First-principles data

crystal	symmetry	case	method	remark	result	measured
In₄B₂N₅As	P3m1	-	rev-vdW-DF2	-	density of states within about 0.4 eV of the Fermi level 0.198 states/eV per atom	-
rhodium(III) oxide(III)	-	-	r²SCAN shifted to the HSE06 gap	-	computed onset above band gap 0.08 eV; onset of direct absorption at 10 per μm 2.88 eV; direct absorption at 589 nm 0.00 per μm; efficiency of an ideal solar cell 0.5 μm thick by direct absorption 12.3 %	-
In₄CdSb₄Se	R3m	-	r²SCAN+rVV10	-	volume 33.5 Å³/atom	-
RuY₂F₂	I4/mmm	-	r2SCAN	-	mean Bader charge (Y) 1.86 e; mean Bader charge (Ru) -2.00 e; mean Bader charge (F) -0.86 e	-
CdCsAsO₄	P2₁/m	-	r²SCAN shifted to the HSE06 gap	-	refractive index at 589 nm (along b) 1.73; refractive index at 589 nm (at 30° from c) 1.73; refractive index at 589 nm (at 12° from a) 1.78	-
Mg₂Rb₃CsI₈	Pm	-	HSE06	-	computed least direct gap 4.58 eV; computed band gap with spin-orbit coupling 4.35 eV	-
AlCuAu₂Te₄	I4̄2m	Ag replacing Cu (AgCu), 1 of 4 replaced	PBEsol	-	substitution energy 0.20 eV	-
TaCo2Al	Fm-3m	-0.75% uniaxial strain along [110]	r2SCAN	-	volume 12.9 Å³/atom	-
CaAg (111) deposited on Nb₃Te₄ (112̄0)	-	-	r²SCAN+rVV10	-	work of separation 1.12 J/m²; shortest distance across 2.82 Å; contact potential -1.33 eV	-
BiCu₂In₂Sb	P4̄m2	at 4 gigapascals	optB88-vdW	doubtful: the k-mesh, or the interpolation on it, may be too coarse	density of states within about 0.2 eV of the Fermi level 0.496 states/eV per atom	-
AlHf₂Ge₃	Amm2	-	r2SCAN	-	mean Bader basin volume (Hf) 14.7 Å³; mean Bader basin volume (Al) 12.5 Å³; mean Bader basin volume (Ge) 21.3 Å³	-
U₃BaK₄O₁₂	Im3̄m	n-type carriers	r²SCAN with spin–orbit coupling	The undoped crystal's own electrons and holes change the coefficient by 10 μV/K or more up to 10¹⁸ per cm³ at 900 K, and the second set's often at heavier doping and lower temperature too. Those values hang on the gap, and on giving electrons and holes the same relaxation time. r2SCAN usually makes a gap too narrow; The electrons are so heavy that they may hop rather than move in bands, which the calculation assumes	Seebeck coefficient at 600 K (doping 1e+18 per cm³) -850 μV/K; Seebeck coefficient at 600 K (doping 1e+19 per cm³) -651 μV/K; Seebeck coefficient at 600 K (doping 1e+20 per cm³) -453 μV/K; Seebeck coefficient at 600 K (doping 1e+21 per cm³) -258 μV/K	-
Al₂In₂AsP₃	P3m1	-	HSE06	without LO-TO splitting	highest zone-center phonon frequency 443 cm-1	-
Mn2CoSi	I4/mmm	-	r2SCAN	-	mean Bader basin volume (Mn) 10.8 Å³; mean Bader basin volume (Co) 11.3 Å³; mean Bader basin volume (Si) 12.8 Å³	-
Ba2Sr5Ca3	C2/m	-	r2SCAN	-	density 2.50 g/cm³	-
Pt₂AcSi₂	P4/nmm	-	r2SCAN	-	mean Bader charge (Ac) 1.79 e; mean Bader charge (Pt) -1.48 e; mean Bader charge (Si) 0.58 e	-
InZnTiMg	Pmmm	-	r2SCAN	-	field gradient Vzz (Mg) 1.17 ×10²¹ V/m²; field gradient's asymmetry (Mg) 0.39; quadrupole coupling size (Mg) 5.62 MHz; highest NQR line (Mg) 1.64 MHz; field gradient Vzz (Ti) -0.62 ×10²¹ V/m²; field gradient's asymmetry (Ti) 0.97	-
GaRh₂CaSi	I4mm	at 10 gigapascals	optB88-vdW	-	computed band gap 0.00 eV	-
SnPb₄S₄Se	C2/m	neutral S-site vacancy (VS) (next to 6 Pb), 30 atoms/cell	r2SCAN	-	mean outward shift of the defect site's first shell of neighbours -0.114 Å; largest shift of a host atom 0.278 Å	-
PdCuF₄	Pc	-	r2SCAN	-	elastic constant (C46) 4.0 GPa	-
Heusler AlCo₂Ti	Fm3̄m	+2% strain applied along the [110] axis	vdW-DF-cx	-	density of states within about 0.2 eV of the Fermi level 0.551 states/eV per atom; mean Fermi velocity 2.825 10⁵ m/s; spin polarisation near the Fermi level 45.02 %; largest spin moment on one atom 0.520 μB	unstrained AlCo2Ti (Fm-3m): ordered moment 0.35 μB (for Co)
Co3PdTe8	C2/m	-	r²SCAN+rVV10	-	shear modulus 21.6 GPa; Young's modulus 57.0 GPa; Poisson ratio 0.32; density 7.81 g/cm³; hydrostatic bulk modulus 44.3 GPa; universal anisotropy index 2.3	-
wolframite-type nickel molybdate	-	inner-shell 2p electrons of Ni atoms, reference: NiAl, in space group 221	r2SCAN	-	binding energy from the valence band top 853.27 eV; binding energy shift 0.47 eV; initial state part of the shift -0.66 eV; screening part of the shift 1.13 eV	-
Rh₃Fe₃V₂	Pmmm	-	r2SCAN	-	absorption of a small sphere in water (400 to 700 nm) 7.8 μm²/μm³; absorption of a small sphere in water (700 to 1350 nm) 3.1 μm²/μm³	-
tungsten aluminum boride MAB phase	-	-	HSE06 with spin–orbit coupling	-	undoped conductivity over relaxation time (300 K) 220 ×10¹⁸ per Ω m s; undoped conductivity over relaxation time (600 K) 220 ×10¹⁸ per Ω m s; undoped conductivity over relaxation time (900 K) 220 ×10¹⁸ per Ω m s	-
C15 Ir₂Y	Fd3̄m	-	the RPA on a reaction (on r²SCAN's orbitals)	-	energy to give off solid Y by the RPA 2.41 eV per Y atom	-
Sr3CrN3	P63/m	-	r2SCAN	-	elastic constant (C11) 83.8 GPa; elastic constant (C12) 17.8 GPa; elastic constant (C13) 42.9 GPa; elastic constant (C33) 130 GPa; elastic constant (C44) 35.6 GPa	-
InPb₂O₃F	P4/nmm	-	vdW-DF3-opt1	-	mean electron effective mass 0.51 m_e	-
ZnPdCoTi	P4mm	-	r2SCAN	-	quadrupole coupling size (Co) 9.80 MHz; highest NQR line (Co) 2.10 MHz; field gradient Vzz (Pd) -4.64 ×10²¹ V/m²; field gradient's asymmetry (Pd) 0.00; quadrupole coupling size (Pd) 74.0 MHz; highest NQR line (Pd) 22.2 MHz	-
K6CuSi2O8	P-1	at 300 K	r2SCAN	-	frequency below which heat is carried (50%) 49 cm-1; frequency below which heat is carried (90%) 208 cm-1	-
CoCrB₂O₆	R3̄	-	r²SCAN+U	-	quadrupole coupling size (Cr) 4.98 MHz; highest NQR line (Cr) 2.49 MHz; field gradient Vzz (B) 2.81 ×10²¹ V/m²; field gradient's asymmetry (B) 0.00; quadrupole coupling size (B) 2.76 MHz; highest NQR line (B) 1.38 MHz	-
orthorhombic perovskite lanthanum scandate	-	p-type conduction	r²SCAN with spin–orbit coupling	-	highest power factor over relaxation time (300 K) 16 ×10¹⁰ W/(m K² s); highest power factor over relaxation time (900 K) 27 ×10¹⁰ W/(m K² s)	-